At the HSE06 level, LiBS3 [#62] shows a calculated VBM–CBM gap of 2.35 eV.
At the HSE06 level, manganese gallate [#227] shows a calculated VBM–CBM gap of 3.20 eV.
At the HSE06 level, HfSn2GeO8 [#71] shows a calculated VBM–CBM gap of 3.32 eV.
According to HSE12s, Al4RhNi [#97] has a calculated VBM–CBM gap of 0.00 eV.
According to HSE06, C4H4Ag2O4S [P21/c] has a calculated VBM–CBM gap of 3.85 eV.
At the r²SCAN level, scandium tellurite [#62] shows a calculated VBM–CBM gap of 3.76 eV.
At the HSE06 level, CaSn2O5 [P-1] shows a calculated VBM–CBM gap of 3.50 eV.
According to DD-r²SCANH with spin-orbit coupling, RaZrS3 [#62] has a calculated VBM–CBM gap of 1.74 eV.
According to vdW-DF-cx, TaW3SSe7 [P3m1] has a calculated VBM–CBM gap of 0.00 eV.
Experimentally, unstrained As2Te3 (monoclinic, C2/m) has a band gap of 1.0 eV (0 K). At the rVV10 level, monoclinic arsenic telluride ([001] axis strained by -4.5%, remaining dimensions unchanged) shows a calculated VBM–CBM gap of 0.36 eV.
At the r²SCAN level, SrW5B18 [P3m1] shows a calculated VBM–CBM gap of 0.00 eV.
According to HSE06, Cd2GeSe4 [Fmm2] has a calculated VBM–CBM gap of 2.31 eV.
According to HSE06, C10H18O4 [#14] has a calculated VBM–CBM gap of 6.97 eV.
At the HSE06 level, MgSnSb2 [I-42d] shows a calculated VBM–CBM gap of 1.03 eV.
According to HSE06, CsKNa2Cd4P4 [I4mm] has a calculated VBM–CBM gap of 0.79 eV.
At the r²SCAN level, ordered PbSn2Cd0.5Hg0.5Te4 [#69] shows a calculated VBM–CBM gap of 0.00 eV.
According to PBEsol+SOC, Ta2Pb [#139] has a calculated VBM–CBM gap of 0.00 eV.
According to HSE06, Na2ThSb2 [#164] (shear strain of +2.25% between the [1-100] and [11-20] directions) has a calculated VBM–CBM gap of 1.17 eV.
According to rVV10, NbWZr2S8 [P3m1] (at 0.5 GPa) has a calculated VBM–CBM gap of 0.00 eV.
According to RS-DDH, NaZnBN2 [#119] has a calculated VBM–CBM gap of 3.50 eV.
At the HSE06 level, Ti2MoAl5 [#25] shows a calculated VBM–CBM gap of 0.00 eV.
According to r²SCAN, Hg2P3Br [#60] has a calculated VBM–CBM gap of 1.24 eV.
At the HSE06 level, ordered In0.5Ga0.5Sb0.75As0.25 [#99] shows a calculated VBM–CBM gap of 0.00 eV.
Measurements on Rb2C3O3N3H (Cmcm) find an optical gap of 4.96 eV (UV absorption cut-off edge). At the HSE06 level, Rb2C3O3N3H [#63] shows a calculated VBM–CBM gap of 6.02 eV.
At the HSE06 level, Mg3InGe8 [#166] shows a calculated VBM–CBM gap of 0.00 eV.
According to PBEsol, FrRbAg2Te2 [#164] (at 1.5 GPa) has a calculated VBM–CBM gap of 0.50 eV.
Experiment gives unstrained NbFeSb (F-43m) a band gap of 0.51 eV (at an unstated temperature, from high-temperature transport measurements). According to M11, NbFeSb [F-43m] (-1% biaxial strain in the (001) plane) has a calculated VBM–CBM gap of 5.85 eV.
In experiments on Y2SiO5 (C2/c), the optical gap is 6.69 eV (8 K). According to r²SCAN+D3, X2-Y2SiO5 [C2/c] has a calculated VBM–CBM gap of 5.53 eV.
At the r²SCAN+rVV10 level, C14H11Cl2N [P21] shows a calculated VBM–CBM gap of 2.40 eV.
As measured, MgSe (zinc blende, F-43m) has a band gap of 4.05 eV (300 K). At the LDA level, rocksalt magnesium selenide [#225] shows a calculated VBM–CBM gap of 1.71 eV.
At the HSE06 level, Sr3SnNb8O24 [#1] shows a calculated VBM–CBM gap of 3.03 eV.
At the HSE06+D3 level, C22H12S4 [#2] shows a calculated VBM–CBM gap of 2.34 eV.